First-principles data

Compound	Symmetry	Case	Functional	Remark	Result	expt.
ordered Mg0.5Cd0.5Te	P3m1	lithium-for-cadmium substitution (LiCd)	r2SCAN+rVV10 with HSE06 band edges	further charges may be stable	number of singly occupied orbitals in the 0 charge state 1; number of singly occupied orbitals in the -1 charge state 0.00	-
Ba7Bi3O2	I4/mmm	-	DFT-r2SCAN	-	shear modulus 17 GPa; modulus of elasticity in tension 44 GPa	-
potassium hexachlorotitanate (K2TiCl6)	P-3m1	-	DFT (LDA)	-	volume 23 Å³ per atom	K2TiCl6 (Fm-3m): volume 26.08 Å³/atom (diffraction)
Cl8GeY2	C2/m	-	r2SCAN+rVV10	-	in-plane electron effective mass 1.1 m_e; DOS effective mass m_d* of the conduction band 1.2 m_e; electron effective density of states (Nc) at 300 K 3.4e+19 per cm³; CB1–CB2 separation 0.15 eV; effective hole mass 3.1 m_e; intralayer hole effective mass 2.5 m_e	-
Mn2FeO5	Cmcm	-	r2SCAN+U	-	shear modulus 68 GPa; modulus of elasticity in tension 180 GPa	-
C2Fe2La	I4/mmm	-	DFT-PBEsol	-	cell length a 3.420 Å; unit cell dimension c 10.27 Å; ρ 7.594 g cm⁻³; mean NN distance 2.123 Å	-
LiOsY2	Fm-3m	-	DFT-r2SCAN	-	ħω_p 4.46 eV; √⟨v_F²⟩ 4.99 ×10⁵ m/s; ρ·λ 12.6 ×10⁻¹⁶ Ω m²	-
Sr2CaAsN	Imma	-	derived from diffusion Monte Carlo on cohesion (with LDA's fixed nodes) and from the RPA on formation and cohesion (on r2SCAN's orbitals)	-	amount by which the random phase approximation underestimates the cohesive energy 0.11 eV atom⁻¹	-
Fe7O12Si2	C2/c	-	r2SCAN+U	-	DOS effective mass m_d* of the conduction band 3.9 m_e; electron effective density of states (Nc) at 300 K 1.9e+20 per cm³; E(next same-spin CB) − E(lowest CB) 0.00 eV; separation between E_c↑ and E_c↓ 1.24 eV; effective hole mass 3.9 m_e; m_dh* 2.3 m_e	-
Co2GaMg	P4/mmm	-	DFT-r2SCAN	-	CIE L* 77; colour parameter a* -1; yellowness (b*) 0.00; chroma in the CIE L*a*b* colour space 1	-
RhRu2	C2/m	-	DFT-r2SCAN	-	elastic constant C44 172 GPa; elastic constant C55 183 GPa; elastic constant C66 143 GPa; elastic constant C15 -49.2 GPa; elastic constant C25 6.1 GPa; elastic constant C35 15.7 GPa	-
Fe3Ga	Pm-3n	-	DFT-r2SCAN	-	real part of the dielectric function at 633 nm -7.9; ε_2 at 633 nm 21	-
Hg4O4Si	C2/m	-	r2SCAN+rVV10	-	ρ 9.78 g cm⁻³; energy relative to the most stable decomposition products 41 meV per atom; atomization energy per atom 3.34 eV atom⁻¹; DOS(E_F) 0.06 per eV per atom	-
HfTaCoSi2	I-4m2	-	DFT-HSE06	-	average DOS within approximately ±0.2 eV of the Fermi level 0.391 states/eV per atom; spin polarization around the Fermi energy 30.94 %; maximum site-projected spin moment 1.924 μ_B	-
CoMn2Ru5	Pmm2	-	DFT-r2SCAN	-	noncollinear stabilization energy relative to the most stable collinear configuration 30.0 meV per magnetic atom; energy gain of noncollinear order at fixed geometry 35.7 meV per magnetic atom; energy gain of noncoplanar order over the lowest coplanar or collinear state 0.0 meV per magnetic atom; stabilisation energy of the lowest-energy order found (collinear or non-collinear) with respect to the candidate's own magnetic order 30.0 meV per magnetic atom; ∠(S_i, S_j) for the closest spins that are neither parallel nor antiparallel 166 degrees; net magnetisation per magnetic atom with non-collinear spins allowed 0.27 μ_B	-
K2Cu2PdBr6	C2/m	-	r2SCAN+rVV10	-	hull distance 34 meV per atom; atomization energy per atom 3.07 eV atom⁻¹; ρ 4.37 g cm⁻³	-